Simulation summary

compound & space group & system & functional & remark & result & measured \\
\hline
cubic GaP & - & - & PW91 & doubtful & average electron effective mass 0.32 m0 & electron mass = 0.25 m_e (n-type, cyclotron mass, B along [100], pulsed-field cyclotron resonance) \\
ThCr2Si2-type Co2Si2Sr & - & - & r²SCAN & - & mean atomic volume 16.5 Å3/atom & - \\
CaMg2Sb2 & P-3m1 & Ge substituting for Sb, 8.33% Ge & LAK & - & computed largest Eg near the Fermi energy 1.190 eV; computed energy gap between occupied and unoccupied states 0.000 eV & - \\
ScMgGe & Pnma & - & r²SCAN & - & mass density 4.02 g/cm^3; decomposition energy ΔEd (compound minus competing phases) 33 meV/atom; cohesive energy per atom 3.81 eV atom⁻¹; density of states at the Fermi energy 0.53 per eV per atom & - \\
Ge2Mo & - & (001) slab, about 12 Å thick, with aluminum in place of the outermost germanium & LDA & - & E_vac − EF 3.63 eV & - \\
Li2Ti2WOF14 & C2 & - & r²SCAN+rVV10 & - & mass density 3.98 g/cm^3; decomposition energy ΔEd (compound minus competing phases) -10 meV/atom; cohesive energy per atom 5.20 eV atom⁻¹ & - \\
Ga3ScZn2 & #164 & - & r²SCAN & - & enthalpy of formation -0.30 eV atom⁻¹ & - \\
Au2Ca & #191 & - & r²SCAN & - & mass density 10.64 g/cm^3; decomposition energy ΔEd (compound minus competing phases) 17 meV/atom; cohesive energy per atom 3.72 eV atom⁻¹; density of states at the Fermi energy 0.31 per eV per atom & - \\
Ni3Pb2S2 & #199 & - & r²SCAN & the magnetic order is undecided & maximum local magnetic moment 0.08 μ_B; spontaneous magnetization 0.02 T; Fermi-level spin polarization magnitude 17 %; energy change from FM to the most stable non-FM ordering 0.1 meV per magnetic atom & - \\
Br8Na2Sn3 & #115 & - & r²SCAN+rVV10 & - & mass density 4.14 g/cm^3; decomposition energy ΔEd (compound minus competing phases) 60 meV/atom; cohesive energy per atom 2.96 eV atom⁻¹ & - \\
TaV2CN2 & P3m1 & - & PBEsol & without LO-TO splitting & top zone-centre optical mode 719 cm⁻¹ & - \\
LuNbO4(001) slab & #13 & 10.4 Å thick film & PBEsol & - & computed band gap 3.36 eV & - \\
AgCa2Cl2P & #194 & - & r²SCAN+rVV10 & - & computed band gap 1.23 eV & - \\
CuLi2Sb & #216 & - & r²SCAN & - & mass density 5.30 g/cm^3; decomposition energy ΔEd (compound minus competing phases) 23 meV/atom; cohesive energy per atom 2.87 eV atom⁻¹ & - \\
Ca2CdPd2 & #71 & - & r²SCAN & - & mass density 5.95 g/cm^3; decomposition energy ΔEd (compound minus competing phases) -22 meV/atom; cohesive energy per atom 3.36 eV atom⁻¹; density of states at the Fermi energy 0.40 per eV per atom & - \\
B2 AlRh & - & under 1.5 GPa & LDA & - & mean atomic volume 12.8 Å3/atom & - \\
Al4PAs2Sb & Amm2 & - & PBEsol & - & average electron effective mass 0.14 m0 & - \\
Li3Au & Fm-3m & +1.5% uniaxial strain along [001] & PBEsol & - & computed band gap 0.00 eV & - \\
sample of Cu2O with 10^17.41 Li and 10^18 F dopant atoms per cubic centimeter that was grown at 1100 °C (anion share 1, hydrogen pressure 10^0 bar) before annealing at 490 °C & - & - & VASP (PBEsol with hybrid band edges) & hydrogen from H2 or its compound with the anion, whichever gives it the lower chemical potential & acceptor ionization energy 0.145 eV & - \\
BaHg2 & #191 & - & r²SCAN & - & electrical resistivity at 300 K 48.1 uOhm cm & - \\
β-cristobalite-type GeO2 & I-42d & - & PBEsol & - & lowest zone-center optical phonon frequency (negative if imaginary) 140.3 cm⁻¹ & - \\
Al3P2Sb & #156 & - & PBE & - & mean atomic volume 23.9 Å3/atom & - \\
GaN (dopant: Mg, doping density: 10^16.6/cm³, growth: 1400 °C at anion share 1) & - & - & HSE (33% exact exchange) & - & acceptor ionization energy 0.461 eV & - \\
FO6P2Y & #24 & pH: 7 & a Pourbaix diagram (r²SCAN, with tabulated energies of ions and oxides) & - & Pourbaix decomposition energy at pH 7 and 1.23 V 0.22 eV atom⁻¹; fraction of non-O, non-H atoms dissolved or released as gas at pH 7 and 1.23 V 50 %; volume of oxygen-bearing solid decomposition products relative to the original volume at 1.23 V and pH 7 0.5 & - \\
B2Bi2O3Te3 & #155 & - & r²SCAN+rVV10 & - & G-modulus 14 GPa; elastic modulus (E) 37 GPa & - \\
B4LiNb & #47 & - & PBE & - & mass density 4.46 g/cm^3; decomposition energy ΔEd (compound minus competing phases) 23 meV/atom; cohesive energy per atom 6.05 eV atom⁻¹; density of states at the Fermi energy 0.25 per eV per atom & - \\
LuCo2Ge2 & I4/mmm & - & PBEsol & - & ratio of the resistivity along the least conductive direction to that along the most conductive 2.07; lowest principal resistivity ρ_min at 300 K (phonon scattering only) 11.43 uOhm cm; 300 K nanowire resistivity for a square cross section 8 nm on a side 20.8 uOhm cm & - \\
smirnite (Bi2O5Te) & - & - & r²SCAN+rVV10 & - & wavenumber of the lowest optical phonon at the Γ point 31 cm⁻¹; highest zone-centre vibrational frequency including the LO shift 767 cm⁻¹; lowest principal static relative permittivity 17.00 & - \\
Ca4In2Te5 & #166 & - & r²SCAN & - & decomposition energy ΔEd (compound minus competing phases) 36 meV/atom; cohesive energy per atom 3.68 eV atom⁻¹ & - \\
HfNW & #156 & - & MACE-MPA-0 (machine-learned potential) & - & enthalpy of formation -0.73 eV atom⁻¹ & - \\
KScSeS & R3m & - & HSE06 & - & computed band gap 2.41 eV & - \\
Hg2S3SeSr2 & #6 & - & PBEsol & - & computed smallest direct gap 1.94 eV & - \\